With DFT (r2SCAN), we obtain for AgAlSe$_{2}$ [#166] a theoretical least direct gap of 0.82 eV. When AgAlSe2 (I-42d) is measured, the band gap is 2.7 eV (powder, diffuse reflectance).
With DFT (r2SCAN), we obtain for Na$_{2}$MgC$_{4}$ [#119] a volume of 19.1 Å³ per atom.
With rev-vdW-DF2, we obtain for an atomically thin sheet of SnSb$_{2}$Te$_{4}$ [#166] (1 layer) a cleavage energy of 0.37 J/m².
With r2SCAN+rVV10, we obtain for NiCr(CN$_{2}$)$_{2}$ [#58] a theoretical band gap of 0.00 eV.
With DFT (PBEsol), we obtain for delafossite AgInO$_{2}$ [#166] (at 4 GPa) a bulk modulus of 143 GPa.
Calculations on α-LiAlO$_{2}$ [#166] (-1% uniaxial strain along [0001]) with rigid-ion Morse (force field) yield a volume of 7.9 Å³ per atom. In the lab, unstrained LiAlO2 (P41212) shows a volume of 10.43 Å³/atom (345 K, diffraction).
Calculations on Zr$_{2}$TiNbSb$_{2}$ [#115] with DFT (PBEsol) yield a volume of 20.1 Å³ per atom.
Calculations on TiTaW2 [P4mm] with MACE-MPA-0 (machine-learned potential) yield a lowest optical phonon at the zone centre (negative if imaginary) of 111.2 cm⁻¹.
With DFT (r2SCAN), we obtain for YUB$_{8}$ [#65] a density of 6.78 g/cm³, an energy above competing phases of 11 meV/atom, a cohesive energy of 6.51 eV/atom and a states at Fermi level of 0.19 per eV per atom.
With DFT (PBEsol), we obtain for L10 AuCu (at 9 GPa) a bulk modulus of 218 GPa. When AuCu (alloy, Fm-3m) at ambient pressure is measured, the bulk modulus is 163 GPa ((C11+2C12)/3 from measured elastic constants).
Calculations on In$_{2}$Ga$_{2}$SSe$_{3}$ [#156] with PBE+D3(BJ) yield an elastic constant C13 of 11.16 GPa, an elastic constant C33 of 37.59 GPa, an elastic constant C44 of 8.46 GPa and a Poisson's ratio (Hill average) of 0.266.
Calculations on CsAu$_{3}$Se$_{2}$ [#164] with r2SCAN+rVV10 yield a shear modulus of 8 GPa and a Young's modulus of 21 GPa.
With DFT (r2SCAN), we obtain for KPt$_{2}$Se$_{3}$ [#166] a formation energy of -0.75 eV per atom.
Calculations on Cr [#229] with DFT (PBEsol) yield a lattice constant a of 2.812 Å, a density of 7.763 g/cm³, a mean distance to the nearest neighbour of 2.436 Å and a mean distance from Cr to its 8 nearest neighbours of 2.436 Å. Experiment gives it a = 2.884 Å (α cI2) and a density of 7.1 g/cm³ (bcc).
With hybrid DFT (HSE06), we obtain for Y$_{2}$Hf$_{2}$O$_{7}$ [#38] a theoretical band gap of 4.50 eV.
Calculations on LiRe$_{2}$ [#194] with DFT (r2SCAN) yield a density of 13.98 g/cm³, an energy above competing phases of 236 meV/atom, a cohesive energy of 5.32 eV/atom and a states at Fermi level of 0.38 per eV per atom.